Computed values

In experiments on YPtSb (F-43m), the band gap is 0.16 eV (high-temperature resistivity). When YPtSb (F-43m) is calculated with DFT-HSE06, the theoretical electronic band gap is 0.96 eV. We ran DFT-r2SCAN on Cl5CuLi4 (P4/nmm) and found that its crystallographic density Dx is 2.54 g/cm3 and its cohesive energy Ec is 3.41 eV per atom. When C2Hf2NTi (P-3m1) is calculated with DFT-PBEsol, the electrical resistivity at 300 K is 11.1 micro-ohm cm. We ran r2SCAN+rVV10 on CCd2 (Fm-3m) and found that its cell volume per atom is 16.4 A^3/atom. We ran PBEsol on HSE06 bands + SOC on alpha-AlH3 and found that its spherically averaged electron mobility μn (300 K) is 660.5 cm² V⁻¹ s⁻¹, its basal-plane electron mobility at 300 K is 464.1 cm² V⁻¹ s⁻¹, its c-axis component of the electron mobility tensor at 300 K is 1053 cm² V⁻¹ s⁻¹, its 300 K electron mobility averaged within the strain plane is 464.1 cm² V⁻¹ s⁻¹ and its 300 K electron mobility, perpendicular to the plane of strain is 1053 cm² V⁻¹ s⁻¹. When CoNiSe2 (P4/nmm) (double counting: fixed, kelvin: 600) is calculated with PBEsol+DMFT at 600 K with a fixed double counting, the magnetic-ion contribution to the states at the poorer edge of the DMFT gap (0 if there is no gap or a wide band sets it) is 0.0 %. We ran r2SCAN+rVV10 on CsFeTe2 (C2/m) and found that its cell volume per atom is 36.4 A^3/atom. We ran DD-r2SCANH on HoIO4 (Pca21) (remark: 4f levels left out) and found that its excess of the smallest direct bandgap over the fundamental bandgap at the DD-r2SCANH level is 0.18 eV. We ran PET-MAD-S 1.6 (machine-learned potential) on AgAl2Cu (P3m1) and found that its frequency of the lowest Γ-point optical mode (negative values denote imaginary frequencies) is 75.02 cm⁻¹. When Be2C (Fm-3m) is calculated with HSE06@PBE, the theoretical electronic band gap is 1.91 eV. We ran DFT-PBEsol on GeS2 (I-42d) (on the lattice of GeSe2) and found that its CBM effective mass is 0.55 m_0. We ran r2SCAN, static, by perturbation theory on AlSb and found that its powder-averaged static SHG coefficient is 53.40 pm/V and its maximum static SHG coefficient for parallel polarizations is 72.96 pm/V.